First-principles data

Compound, Symmetry, System, Method, Remark, Calculated optical gap [eV], measured
CsGeI₃, "R3m, no. 160", cell and ions relaxed in r2SCAN+rVV10, "G0W0 and the Wannier-Mott model, for the lowest exciton, which may be dark or indirect", with the binding by the Wannier–Mott model, 1.41, band gap = 1.6 eV
Be₃Al₂Si₆O₁₈, "P6/mcc, no. 192", geometry: r2SCAN, "r²SCAN with independent particles and G0W0's gap, where absorption reaches 1 per μm", "by direct transitions alone, 0.90 eV above the indirect gap", 9.87, "band gap = 8.9 eV (single crystal, 300 K, estimate from VUV reflection and luminescence excitation spectra)"